Task: estimate the r2SCAN result for Ag3 Ba4 In1 (space group No. 25).
Answer: V/N 37.6 A^3/atom

Task: estimate the SOGGA result for Ag3 Cd1 (space group No. 12).
Answer: V/N 17.1 A^3/atom

Task: estimate the HSE06 result for As4 Ca1 Mg5 (space group No. 164) ((0001) plane strained biaxially by -1%).
Answer: V/N 21.9 A^3/atom

Q: What does MACE-MPA-0 (machine-learned potential) give for Hg1 Mg2 Se1 Te2 (space group No. 156)?
A: The V/N is 33.5 A^3/atom.

Task: estimate the optPBE-vdW result for Al1 Cu1 W1 (space group No. 69).
Answer: V/N 14.7 A^3/atom

Q: What does PBEsol give for Co6 Ge6 Hf1 (space group No. 191)?
A: The V/N is 12.7 A^3/atom.

Q: What does r2SCAN give for Mg2 Ni1 Si2 (space group No. 12)?
A: The V/N is 15.8 A^3/atom.

Task: estimate the PBEsol result for B1 Cu1 O1 Se1 (space group No. 9) (under an applied pressure of 1.5 GPa).
Answer: V/N 12.4 A^3/atom

Q: What does r2SCAN give for Al16 Ir7 Nb6 (space group No. 225)?
A: The V/N is 15.2 A^3/atom.

Q: What does HISS give for Ba1 Cu2 Sb2 Sr1 (space group No. 44)?
A: The V/N is 27.9 A^3/atom.

Q: What does r2SCAN+rVV10 give for Ca2 Hg1 Se3 (space group No. 164)?
A: The V/N is 25.1 A^3/atom.

Task: estimate the r2SCAN result for Au2 Cr1 Pd4 (space group No. 1).
Answer: V/N 15.6 A^3/atom

Task: estimate the PBEsol result for Ge1 Pb1 (space group No. 186).
Answer: V/N 31.5 A^3/atom

Q: What does r2SCAN give for Zr2AuAg (space group Cmmm)?
A: The V/N is 19.5 A^3/atom.

Task: estimate the GAM result for Ga2 In1 N3 (space group No. 44) ((100) plane strained biaxially by +1%).
Answer: V/N 13.7 A^3/atom

Q: What does SevenNet-l3i5 (machine-learned potential) give for Fe3 Si2 (space group No. 166)?
A: The V/N is 12.6 A^3/atom.

Task: estimate the r2SCAN+D3(BJ) result for rhombohedral InSe ((0001) plane strained biaxially by +2.4%).
Answer: V/N 30.4 A^3/atom

Q: What does PBEsol give for Cd2 Hg2 Te5 Zn1 (space group No. 44)?
A: The V/N is 33.0 A^3/atom.

Q: What does r2SCAN give for C4 Hf3 Sc1 (space group No. 221)?
A: The V/N is 12.5 A^3/atom.

Q: What does r2SCAN give for ScTa4Mn5 (space group P4/mmm)?
A: The V/N is 15.3 A^3/atom.

Q: What does GFN1-xTB (tight binding) give for Al4 As5 B1 (space group No. 82)?
A: The V/N is 19.6 A^3/atom.

Task: estimate the PET-MAD-S 1.6 (machine-learned potential) result for Cd1 Cs2 F6 Na1 (space group No. 225) ((001) plane strained biaxially by +1.2%).
Answer: V/N 17.9 A^3/atom

Task: estimate the r2SCAN result for In1 La3 Ru1 (space group No. 63).
Answer: V/N 31.8 A^3/atom

Q: What does PET-OMat-S (machine-learned potential) give for C1 N2 Zn1 (space group No. 12)?
A: The V/N is 11.0 A^3/atom.
Experiment gives C1 N2 Zn1 (I-42d) a volume of 13.16 Å³/atom (293 K, diffraction).

Q: What does MACE-MPA-0 (machine-learned potential) give for Hg1 Pb2 S5 Sn2 (space group No. 8) ((010) plane strained biaxially by -0.75%)?
A: The V/N is 26.2 A^3/atom.

Q: What does LDA give for Au1 Ca1 Cu1 (space group No. 44)?
A: The V/N is 19.0 A^3/atom.

Q: What does r2SCAN give for Ge1 Mo1 N4 Na2 (space group No. 82)?
A: The V/N is 14.1 A^3/atom.

Task: estimate the r2SCAN result for C1 Hf1 Se1 Ti1 (space group No. 164).
Answer: V/N 14.7 A^3/atom

Q: What does MACE-MPA-0 (machine-learned potential) give for Ge3 Se1 Te2 (space group No. 59) ((100) plane strained biaxially by +1%)?
A: The V/N is 26.3 A^3/atom.

Task: estimate the r2SCAN result for In4 S1 Sb4 Zn1 (space group No. 160).
Answer: V/N 32.4 A^3/atom

Q: What does PBEsol give for Co1 Ir1 V2 (space group No. 166) (remark: not the ground state)?
A: The V/N is 12.7 A^3/atom.

Q: What does r2SCAN+rVV10 give for Br6 K1 Os1 (space group No. 166)?
A: The V/N is 30.7 A^3/atom.